First-principles data

Within DFT-HSE06, I4̄2d ZnGeAs₂(100)/P4̄m2 AlGaAs₂(001) [zincblende (100)], fit 3 (remark: not checked against measurements) is found to have a valence band offset of ZnGeAs₂ with respect to AlGaAs₂ of 0.33 eV and a conduction band offset of ZnGeAs₂ with respect to AlGaAs₂ of -0.39 eV.

Within DFT-r2SCAN, the orthorhombic Sn₂KI₄Br (023) surface in Cmcm is found to have a surface energy γ of 0.09 J m-2.

trigonal ZnHg₂Cd₃Te₆ in P3m1 (+2.4% biaxial strain in the (0001) plane) was studied in DFT-PBEsol (remark: doubtful: the gap is so narrow that the bands may be crossed or inverted), where its calculated lowest direct bandgap equals 0.060 eV.

Sr2MnHfO6 in I4/m was studied in r²SCAN+U, where its vibrational Helmholtz energy A_vib at 50 K equals 60 meV atom⁻¹, its vibrational Helmholtz energy A_vib at 100 K equals 59 meV atom⁻¹, its vibrational Helmholtz energy A_vib at 200 K equals 48 meV atom⁻¹, its vibrational Helmholtz energy A_vib at 298 K equals 29 meV atom⁻¹, its vibrational Helmholtz energy A_vib at 600 K equals -65 meV atom⁻¹ and its vibrational Helmholtz energy A_vib at 1000 K equals -246 meV atom⁻¹.

tetragonal NbLiO₃ in P4mm was studied in DFT-r2SCAN, where its second-order elastic constant C11 equals 285 GPa, its second-order elastic constant C12 equals 52.9 GPa, its second-order elastic constant C13 equals 72.3 GPa, its second-order elastic constant C33 equals 119 GPa, its second-order elastic constant C44 equals 37.1 GPa and its second-order elastic constant C66 equals 97.6 GPa.

Measurements on ZrOS (P213) find a density of 4.87 g/cm³ (cubic). cubic ZrOS was studied in DFT-HSE06, where its calculated minimum vertical gap between the valence and conduction bands equals 4.26 eV, its density equals 4.99 g/cc and its energy above the convex hull of competing phases equals -21 meV atom⁻¹.

BaZnInGa2 in Imm2 was studied in PET-OMAD-S (machine-learned potential), where its formation enthalpy equals -0.39 eV atom⁻¹.

Within r²SCAN+U, orthorhombic NiLi₂Cl₄ in Cmmm is found to have an effective mass of holes in the c direction of 0.65 m0 and a hole eff. mass (a direction) of 16 m0.

Within DFT (LDA), trigonal ZrLiKF₆ in P312 is found to have an average ε_∞ of 2.040, a mean long-wavelength refractive index of 1.428, a linear birefringence (e-ray index minus o-ray index) of -0.034 and a lowest Γ-point phonon frequency excluding acoustic modes (imaginary reported as negative) of 84.56 1/cm.

Within r²SCAN+rVV10, monoclinic ScYSe₃ in C2 is found to have a mean Y Bader volume of 14.8 Å3, a mean Sc Bader volume of 10.9 Å3 and a mean Se Bader volume of 34.6 Å3.

rock-salt ThN in Fm3̄m was studied in DFT-r2SCAN, where its ω_p equals 6.70 eV, its Fermi-surface rms average of v_F equals 7.54 ×10⁵ m/s and its product of electrical resistivity ρ and carrier mean free path λ equals 9.04 ×10⁻¹⁶ Ω m².

The (100) surface of BeCdGe2As4 in I-4 (ending in half a plane of As over As, from the bulk band edges) was studied in DFT-HSE06, where its valence band maximum below the vacuum level equals 5.08 eV.

Pb migration by the interstitial mechanism in tetragonal PbTiO3 in P4mm (charge: 2, path: the easiest) was studied in r²SCAN on a learned potential's paths, where its diffusion energy barrier equals 0.28 eV.

monoclinic C₈H₅BrN₄ in P2₁/c was studied in r²SCAN+rVV10 shifted to the HSE06 gap, where its refractive index at 589 nm at 59° to the c axis equals 1.63, its 589 nm refractive index along an indicatrix axis inclined at 29° to a equals 1.94 and its refractive index at 589 nm for light polarized along b equals 2.22.

Within r²SCAN+rVV10 and r²SCAN, ZrGeTeSe3 in Cmc21 is found to have a second-order elastic constant C44 of 22.4 GPa, a second-order elastic constant C55 of 25.6 GPa and a second-order elastic constant C66 of 12.2 GPa.

monoclinic H₂CdO₂ in Cm was studied in DFT-r2SCAN, where its shortest Cd–X distance (X in the first shell) equals 2.252 angstrom and its distance from Cd to its farthest first-shell neighbor equals 2.442 angstrom.

triclinic Cr₃Mg₂O₈ in P1̄ was studied in r²SCAN+U, where its modulus of rigidity (G) equals 61.8 GPa, its Young's modulus E equals 163 GPa, its Poisson's ratio (μ) equals 0.31, its density equals 4.13 g/cc, its bulk modulus equals 135 GPa and its universal anisotropy factor A_U equals 2.9.

cubic MoCu₃Se₄ in P4̄3m was studied in DFT-r2SCAN, where its volume per atom equals 22.4 Å^3/atom.

double perovskite NbLa₂LiO₆ was studied in DFT-r2SCAN, where its vibrational Helmholtz energy A_vib at 50 K equals 58 meV atom⁻¹, its vibrational Helmholtz energy A_vib at 100 K equals 56 meV atom⁻¹, its vibrational Helmholtz energy A_vib at 200 K equals 45 meV atom⁻¹, its vibrational Helmholtz energy A_vib at 298 K equals 26 meV atom⁻¹, its vibrational Helmholtz energy A_vib at 600 K equals -71 meV atom⁻¹ and its vibrational Helmholtz energy A_vib at 1000 K equals -255 meV atom⁻¹.

orthorhombic Al₆NiPtTi₄ in Imm2 (+0.5% biaxial strain in the (001) plane) was studied in DFT-HSE06, where its volume per atom equals 15.1 Å^3/atom.

Holes in CsNaTiO3 in Cmcm was studied in r²SCAN with spin–orbit coupling, where its peak τ-scaled power factor σS²/τ at 300 K equals 22 ×10¹⁰ W/(m K² s), its peak τ-scaled power factor σS²/τ at 600 K equals 39 ×10¹⁰ W/(m K² s) and its peak τ-scaled power factor σS²/τ at 900 K equals 50 ×10¹⁰ W/(m K² s).

Within r²SCAN+rVV10, La4Rh2I in R-3m is found to have a total DOS at the Fermi energy calculated with SOC of 0.84 per eV per atom.

Within DFT-HSE06, Al on Hf's site in β-HfMo2O8 in C2/c is found to have a (+3/+2) CTL above the VBM of 0.43 eV, a (+3/+2) CTL below the CBM of 3.95 eV, a (+2/+1) CTL above the VBM of 1.06 eV, a (+2/+1) CTL below the CBM of 3.32 eV, a (+1/-1) CTL above the VBM of 1.54 eV and a (+1/-1) CTL below the CBM of 2.84 eV.

When YSi2 on Si is measured, the Schottky barrier for electrons is 0.39 eV (n-type). Within r²SCAN+rVV10 with HSE06 band edges, P6/mmm YSi2(10-11) on Fd-3m Si(110) (remark: this method failed a lab check: a barrier's change between two metals on one substrate) is found to have an electron Schottky barrier of 0.626 eV and a hole Schottky barrier of 0.489 eV.

orthorhombic EuKI₃ in Cmcm was studied in DFT-HSE06, where its calculated band-gap energy equals 3.12 eV.

monoclinic FeCoLi₂O₄ in C2/c was studied in r²SCAN+U, where its electric field gradient asymmetry η at the cobalt nucleus equals 0.16 and its electric field gradient asymmetry η at the iron nucleus equals 0.98.

A Sn-for-Bi substitution (SnBi) in monoclinic Ba₂SrNBi in P2/m (1 in 6) was studied in r²SCAN+D3(BJ)-ATM (remark: doubtful), where its net magnetic moment of the simulation cell (spin only) equals 0.250 μ_B and its largest atomic spin magnetic moment equals 0.051 μ_B.

hexagonal MgBaAs₂ in P6̄m2 was studied in SevenNet-0 (machine-learned potential), where its lowest Γ-point phonon frequency excluding acoustic modes (imaginary reported as negative) equals 61.79 1/cm.

hexagonal Al₂Pd in P6̄2m was studied in optPBE-vdW, where its formation enthalpy equals -0.57 eV atom⁻¹.

Y3PdAl3Si2 in P-62m was studied in DFT-r2SCAN, where its principal component of the electric field gradient at the aluminum site equals -1.65 ×10²¹ V/m², its electric field gradient asymmetry η at the aluminum nucleus equals 0.06, its unsigned quadrupole coupling constant (QCC) of Al equals 5.84 MHz, its max. NQR freq. (Al) equals 1.75 MHz, its principal component of the electric field gradient at the silicon site equals -3.81 ×10²¹ V/m² and its electric field gradient asymmetry η at the silicon nucleus equals 0.00.

Experimentally, C5H7N11O6 (P-1) at ambient pressure has a volume of 9.97 Å³/atom (150 K, diffraction). triclinic C₅H₇N₁₁O₆ in P1̄ (at 1 GPa) was studied in rVV10, where its volume per atom equals 9.3 Å^3/atom.

monoclinic PdNb₂S₅ in C2/m was studied in DFT-r2SCAN, where its ω_p equals 1.02 eV, its Fermi-surface rms average of v_F equals 1.61 ×10⁵ m/s, its product of electrical resistivity ρ and carrier mean free path λ equals 103 ×10⁻¹⁶ Ω m², its ħω_p,min equals 0.45 eV, its largest principal plasma frequency equals 1.26 eV and its resistivity–mean free path product along the best axis equals 72.4 ×10⁻¹⁶ Ω m².